Experimentally, TaON (P21/c) has a volume of 10.76 Å³/atom (diffraction). According to r2SCAN+D4, beta-TaON (space group P21/c) has a volume of 10.6 A^3/atom.
At the r2SCAN+D4 level, tungsten oxytetrabromide (WOBr<sub>4</sub>) (space group I4) shows a calculated direct band gap of 1.34 eV.
According to r²SCAN, Y2O2S (space group P63/mmc) (temperature: 300) has a phonon thermal conductivity κ<sub>ph</sub> in the direction where it is highest, from the Boltzmann equation with r2SCAN at 300 K of 17.23 W/(m K), an isotropic average of the lattice thermal conductivity tensor at 300 K without isotopic disorder (phonon Boltzmann equation, r2SCAN meta-GGA) of 15.43 W/(m K), a r2SCAN BTE 4ph share of heat-carrying phonon scattering at T = 300 K of 3 % and a cutoff MFP giving half of the total lattice thermal conductivity at 300 K by the BTE with the r2SCAN meta-GGA of 46.0 nm.
When NpO2 (Fm-3m) is measured, the volume is 13.37 Å³/atom (diffraction). At the r²SCAN level, fluorite neptunium dioxide shows a volume of 13.3 A^3/atom.